We ran r²SCAN on GdAl2Si2 (space group P-3m1) and found that its formation energy is -0.41 eV per atom.
When bcc molybdenum (under an applied pressure of 10 GPa) is calculated with PET-MAD-S 1.6 (machine-learned potential), the volume is 14.9 Å³ per atom. In experiments on Mo (Im-3m) at ambient pressure, the volume is 15.59 Å³/atom (diffraction).
We ran r2SCAN+rVV10 on bismuth telluroiodide (space group P3m1) and found that its volume is 38.4 Å³ per atom.
We ran r²SCAN on In3W (space group Fm-3m) (remark: doubtful: the cell and its end members may not have kept one structure) and found that its energy of mixing from W and In in the Im-3m structure is 912.2 meV/atom.
When CsCl-type LiMg is calculated with PBEsol, the volume is 19.9 Å³ per atom.
When KZnN (space group Cmcm) is calculated with r²SCAN, the density is 2.68 g/cm³ and the cohesive energy is 2.44 eV/atom.
We ran r2SCAN+rVV10 on Ba4Bi3 (space group I-43d) and found that its density is 6.57 g/cm³, its energy above competing phases is 22 meV/atom, its cohesive energy is 3.53 eV/atom and its states at Fermi level is 1.05 per eV per atom.
We ran r²SCAN on AgCu3S2 (space group P21) and found that its density is 5.49 g/cm³, its energy above competing phases is 61 meV/atom and its cohesive energy is 3.57 eV/atom.
We ran r²SCAN on Ra2LaPaO6 (space group R-3) and found that its density is 8.23 g/cm³ and its cohesive energy is 6.54 eV/atom.
When PdSiS3 (space group Pmma) is calculated with HSE06, the net magnetic moment is 0.00 μB per atom.
When Pd5H4 (space group I4/m) is calculated with PET-OMAD, quasi-harmonic to first order, on a structure that the potential relaxed and DFT didn't, the mean linear thermal expansion at 300 K by a learned potential is 10.6 10⁻⁶/K, the mean linear thermal expansion from 300 to 1000 K by a learned potential is 11.4 10⁻⁶/K, the mean Grüneisen parameter at 300 K by a learned potential is 1.56, the thermal pressure coefficient at 300 K by a learned potential is 5.72 MPa/K, the thermal expansion along a at 300 K by a learned potential is 9.9 10⁻⁶/K and the thermal expansion along b at 300 K by a learned potential is 9.9 10⁻⁶/K.
When NaCl-type calcium telluride (-3% isotropic strain within the (111) plane) is calculated with PBE+rVV10L, the theoretical smallest direct gap is 2.340 eV.
We ran r²SCAN on Ba3CoFeO7 (space group P1) and found that its density is 5.21 g/cm³, its energy above competing phases is 67 meV/atom and its cohesive energy is 5.16 eV/atom.
When VRe5B3 (space group Fmm2) is calculated with r²SCAN, the shear modulus is 179 GPa and the Young's modulus is 465 GPa.
When CsCl-type PdCa (space group Pm-3m) is calculated with SevenNet-0 (machine-learned potential), the shear modulus (Hill average) is 18.31 GPa, the Young's modulus (Hill average) is 49.62 GPa, the elastic constant C11 is 72.18 GPa, the elastic constant C12 is 49.56 GPa, the elastic constant C44 is 25.28 GPa and the Poisson's ratio (Hill average) is 0.355.
We ran r²SCAN on rock-salt TiN (space group Fm-3m) (at 2.5 GPa) and found that its volume is 9.4 Å³ per atom. Experimentally, TiN (Fm-3m) at ambient pressure has a volume of 9.49 Å³/atom (diffraction).
When GaAl3N4 (space group P-4m2) (+2% uniaxial strain along [001]) is calculated with PET-OMAD-S (machine-learned potential), the volume is 10.8 Å³ per atom.
When KCuS (space group P4/nmm) is calculated with r2SCAN+rVV10, the net magnetic moment is 0.00 μB per atom.
We ran r²SCAN on CsFe2As2 (space group I4/mmm) and found that its volume is 24.3 Å³ per atom.
When BeZnSe2 (space group P3m1) is calculated with WC, the theoretical smallest direct gap is 2.168 eV.
When Sr2MgTeO6 (space group C2/m) is calculated with HSE06, the theoretical band gap is 4.58 eV.
We ran PBEsol on Ag2CuRu (space group P3m1) and found that its lowest optical phonon at the zone centre (negative if imaginary) is 57.16 cm⁻¹.
When Sc5Mg3Ru2Cd2 (space group F-43m) (treated as non-magnetic) is calculated with r²SCAN, the density is 4.71 g/cm³, the cohesive energy is 3.64 eV/atom and the states at Fermi level is 0.794 per eV per atom.
When cesium hexafluorogermanate (space group Fm-3m) (temperature: 300) is calculated with PET-MAD, anharmonic (SCPH), on a structure that the potential relaxed and DFT didn't, the lowest static frequency in the superlattice at 300 K by SCPH in a learned potential is 25 cm⁻¹, the static frequency of the softest mode that doubles the cell at 300 K by SCPH in a learned potential is 33 cm⁻¹, the anharmonicity σ at 300 K by SCPH in a learned potential is 0.26, the vibrational free energy at 300 K by SCPH in a learned potential is -5.8 meV per atom and the temperature from which it is stable by SCPH in a learned potential is 0.0 K.